Within r²SCAN+D3(BJ), orthorhombic MgCu2ZnO4 (space group Pmm2) is found to have a volume per atom of 10.6 Å3/atom. rhombohedral BaIr6Al12 (space group R-3m) was studied in r2SCAN, where its nearest-neighbour Ir–Al distance equals 2.47 Å and its nearest-neighbour Ba–Al distance equals 3.37 Å. Within r²SCAN+rVV10, zinc-blende CaSe is found to have an aa component of the lattice thermal conductivity tensor at room temperature (BTE with r2SCAN force constants) of 6.77 W/(m·K), a lattice thermal cond. κ_latt ∥ b (T = 300 K, r2SCAN, Boltzmann eq.) of 6.77 W/(m·K), a c-axis κ_lat at room temperature from first-principles Boltzmann transport (r²SCAN) of 6.77 W/(m·K), a phonon mean free path at which the normalized cumulative κ_L reaches 0.5 (BTE with r2SCAN, T = 300 K) of 24.3 nm, a mean κ_lat at room temperature with no phonon–isotope scattering (r2SCAN phonon BTE) of 6.91 W/(m·K) and a fractional four-phonon contribution to the inverse lifetime of heat-carrying phonons at room temperature from Boltzmann transport theory at the r2SCAN level of 12.9 %. Within r2SCAN, monoclinic Rb2Ir3NbO12 (space group C2) is found to have a N_5d(E_F) of Ir in states/(eV·Ir atom) of 0.69, a N_4d(E_F) of Nb in states/(eV·Nb atom) of 0.061 and a N_2p(E_F) of O in states/(eV·O atom) of 0.16. The (0001) surface of Sc8MoB12O3 (space group P-3m1) was studied in r2SCAN, where its surface energy σ equals 2.12 J m-2. monoclinic MgWO4 (space group P2/c) was studied in r2SCAN, where its ε_∞ equals 3.84, its ionic dielectric constant ε_ion equals 6.65, its RI equals 1.96, its birefringence δ equals 0.195, its normal-incidence reflectance below the band gap equals 0.105 and its electronic polarizability α_e equals 8.49 Å³ per formula unit. When it is measured, the refractive index is 2.0478 (at 633 nm, middle principal value, prism coupler). Im-3m Na(110) on P-4m2 AlGaAs2(100) [zincblende (110)] was studied in r²SCAN+rVV10, where its minimum atom–atom distance between film and substrate equals 2.86 Å and its dipole potential step across the interface equals -1.59 eV. Within r²SCAN + spin-orbit coupling, tetragonal MgHf2CoIr2Al2 (space group P-4m2) is found to have a MAE per unit volume of 0.66 MJ/m³ and a magnetic anisotropy energy (MAE) of 0.51 meV per magnetic atom.